{"compound": "SiAs₄Te₇", "space_group": "P-3m1, no. 164", "method": "r2SCAN+rVV10", "remark": "has imaginary modes; may be too low, without LO-TO splitting", "largest phonon frequency in the Brillouin zone [cm⁻¹]": 255}
{"compound": "strontium hexafluorozirconate", "space_group": "Fm-3m, no. 225", "method": "DFT (PBEsol)", "volume [Å³/atom]": 21.5}
{"compound": "Mn₂SO₅H₂", "space_group": "Pnma, no. 62", "method": "r2SCAN+U", "electron m* (∥ a) [m₀]": 1.5, "me*[001] [m₀]": 2.0, "electron effective mass along b [m₀]": 2.1}
{"compound": "Sn₁₁YbBa₄O₁₆", "space_group": "Pm, no. 6", "system": "ISPIN = 1", "method": "r2SCANh", "calculated electronic band gap [eV]": 0.88}
{"compound": "CuNi₄Fe", "space_group": "Pmmm, no. 47", "method": "r2SCAN meta-GGA", "spectral width of the hyperbolic regime [eV]": 0.00, "average interband dielectric loss factor ε″ over the 800–2500 nm band": 34}
{"compound": "CaAl2Si2-type Cd₂BaAs₂", "system": "holes", "method": "HSE06 + spin-orbit coupling", "thermoelectric power at 600 K and a carrier density of 1e+18 cm⁻³ [μV/K]": 515, "thermoelectric power at 600 K and a carrier density of 1e+19 cm⁻³ [μV/K]": 324, "thermoelectric power at 600 K and a carrier density of 1e+20 cm⁻³ [μV/K]": 160, "thermoelectric power at 600 K and a carrier density of 1e+21 cm⁻³ [μV/K]": 68}
{"compound": "Al₂Ru", "space_group": "Fddd, no. 70", "method": "r2SCAN + spin-orbit coupling", "remark": "The undoped crystal's own electrons and holes change the coefficient by 10 μV/K or more up to 10¹⁸ per cm³ at 300 K, up to 10¹⁹ at 600 K and up to 10¹⁹ at 900 K, and the second set's often at heavier doping and lower temperature too. Those values hang on the gap, and on giving electrons and holes the same relaxation time. HSE06 gives these bands a gap of 0.58 eV", "intrinsic c-axis conductivity per unit relaxation time (σc/τ) at room temperature [×10¹⁸ per Ω m s]": 0.060, "intrinsic c-axis conductivity per unit relaxation time (σc/τ) at T = 600 K [×10¹⁸ per Ω m s]": 0.71, "intrinsic c-axis conductivity per unit relaxation time (σc/τ) at T = 900 K [×10¹⁸ per Ω m s]": 2.1}
{"compound": "Fe₂ThSiC", "space_group": "Cmcm, no. 63", "method": "r2SCAN + spin-orbit coupling", "Fe orbital moment for magnetization along the b axis [μB]": 0.070}
{"compound": "C₂₄H₁₈Cl₄Mn₂N₁₂", "space_group": "P-1, no. 2", "method": "r2SCAN+rVV10", "E(VB) − E(VB−1) in the spin channel of the valence-band maximum [eV]": 0.00}
{"compound": "N₂H₈VO₈P₂", "space_group": "P4bm, no. 100", "method": "r2SCAN+U+rVV10", "E(VB) − E(VB−1) in the spin channel of the valence-band maximum [eV]": 1.68}
{"compound": "Nb₃Sb₂", "space_group": "R-3m, no. 166", "system": "at p = 1 GPa", "method": "r2SCAN meta-GGA", "electronic density of states near the Fermi level (within about 0.2 eV) [states/eV per atom]": 0.648}
{"compound": "Zr2NiZn", "space_group": "P4/mmm", "method": "r2SCAN meta-GGA", "plasma energy ħω_p [eV]": 3.06, "root-mean-square Fermi velocity [×10⁵ m/s]": 3.10, "ρλ [×10⁻¹⁶ Ω m²]": 17.5, "smallest principal plasma frequency [eV]": 2.17, "Drude plasma energy (maximum over directions) [eV]": 3.42, "product of bulk resistivity and mean free path (ρ0λ) along the optimal axis [×10⁻¹⁶ Ω m²]": 14.1}
{"compound": "titanium trisulfide", "space_group": "Cmcm, no. 63", "system": "holes", "method": "HSE06 + spin-orbit coupling", "maximum power factor divided by relaxation time at room temperature [×10¹⁰ W/(m K² s)]": 8.4, "maximum power factor divided by relaxation time at 600 K [×10¹⁰ W/(m K² s)]": 22, "maximum power factor divided by relaxation time at 900 K [×10¹⁰ W/(m K² s)]": 37}
{"compound": "ZrPb₂O₂Se₂", "space_group": "I4/mmm, no. 139", "system": "uniaxial strain ∥ [110]: +2%", "method": "HSE06 hybrid DFT", "calculated electronic band gap [eV]": 1.78}
{"compound": "ordered CdS₀.₆Se₀.₂Te₀.₂", "space_group": "Imm2, no. 44", "method": "PET-MAD-S 1.6 (machine-learned potential)", "enthalpy of formation [eV per atom]": -0.75}
{"compound": "TiAg₈S₆", "space_group": "Pmn2₁, no. 31", "method": "r2SCAN meta-GGA", "electron m* (∥ a) [m₀]": 0.35, "electron effective mass along b [m₀]": 0.36, "me*[001] [m₀]": 0.38}
{"compound": "amorphous ZrO2", "system": "interstitial Ca, mean over sites", "method": "r2SCAN meta-GGA", "remark": "the same calculation in HSE06 failed its lab check; a learned potential made the glass", "(+/2+) defect level above the top of the valence band [eV]": 3.48, "(0/+) defect level above the top of the valence band [eV]": 3.71}
{"compound": "ordered Zr₀.₅Ti₀.₅N", "space_group": "Pmma, no. 51", "method": "r2SCAN meta-GGA", "electronic density of states near the Fermi level (within about 0.2 eV) [states/eV per atom]": 0.335}
{"compound": "Sn₄Sb₂AsSe", "space_group": "Fmm2, no. 42", "method": "r2SCAN+rVV10", "interband contribution to ε2 at 3 eV": 14, "interband contribution to ε2 at 5 eV": 3.9}
{"compound": "MgSnF6", "space_group": "R-3", "method": "HSE06 hybrid DFT", "volume [Å³/atom]": 14.5}
{"compound": "Ag2Te4O11", "space_group": "P-1", "method": "r2SCAN + spin-orbit coupling", "remark": "The holes are so heavy that they may hop rather than move in bands, which the calculation assumes", "ratio of electrical conductivity to relaxation time at 900 K without doping [×10¹⁸ per Ω m s]": 0.00012}
{"compound": "iron oxyfluoride", "space_group": "I4₁/a, no. 88", "experiment": "FeOF (rutile, P42/mnm): density = 4.56 g/cm³ (X-ray density, X-ray cell)", "method": "r2SCAN+U", "distance to the convex hull [meV per atom]": 10, "volumetric mass density [g/cc]": 4.52}
{"compound": "Zr6C5", "space_group": "C2/m", "system": "dilute W solute", "method": "r2SCAN meta-GGA", "solution energy of W [eV]": 0.98, "solution enthalpy ΔH_sol of W at the solid solubility limit [eV]": 0.98, "volume change per W solute atom [Å³]": -6.9}
{"compound": "ScCuSeTe", "space_group": "R3m, no. 160", "method": "MACE-MPA-0 (machine-learned potential)", "volume [Å³/atom]": 27.3}
{"compound": "HgSrCsF₆", "space_group": "Imma, no. 74", "method": "HSE06 hybrid DFT", "calculated electronic band gap [eV]": 2.25}
{"compound": "HfPoSe₄", "space_group": "P2/m, no. 10", "method": "r2SCAN+rVV10 shifted to the HSE06 gap", "calculated optical absorption onset relative to Eg [eV]": 0.26, "direct absorption edge (α = 10 μm⁻¹) [eV]": 2.20, "absorption coefficient at 589 nm from direct transitions [per μm]": 5.3, "ideal PCE at 0.5 μm absorber thickness (direct transitions only) [%]": 22.5}
{"compound": "Tl2TeBr6", "space_group": "P4/mnc", "system": "electrons", "method": "r2SCAN + spin-orbit coupling", "maximum power factor per unit relaxation time (PF/τ) for Seebeck magnitudes ≥ 100 μV/K at room temperature [×10¹⁰ W/(m K² s)]": 7.3}
{"compound": "CuLuO₂", "space_group": "R-3m, no. 166", "method": "r2SCAN meta-GGA", "bulk modulus B [GPa]": 136}
{"compound": "Pd12Au6Sn", "space_group": "R-3", "method": "r2SCAN meta-GGA", "Vzz(Sn) [×10²¹ V/m²]": -0.42, "asymmetry parameter of the electric field gradient at Sn": 0.00}
{"compound": "CuMg₅", "space_group": "C2/m, no. 12", "method": "r2SCAN meta-GGA", "Cu 3d electron count per atom (filled states)": 9.9, "occupied Cu 3d band centre relative to EF [eV]": -3.30}
{"compound": "zircon-type lutetium orthovanadate", "space_group": "I4₁/amd, no. 141", "experiment": "pressure slope of the gap = 18.9 meV/GPa (by optical absorption, on a single crystal), bulk modulus = 147 GPa (powder, high-pressure X-ray diffraction in methanol-ethanol)", "method": "r2SCAN meta-GGA", "dE_g/dP [meV/GPa]": 7.1, "calculated change in band gap per unit volumetric strain [eV]": -1.06, "calculated V(∂Eg^dir/∂V) [eV]": -1.06, "bulk modulus (K) [GPa]": 149}
{"compound": "RhNiCo₆", "space_group": "Amm2, no. 38", "method": "r2SCAN + spin-orbit coupling", "Ni orbital magnetic moment (spin quantization axis along a) [μB]": 0.040, "Ni orbital moment for magnetization along the c axis [μB]": 0.046}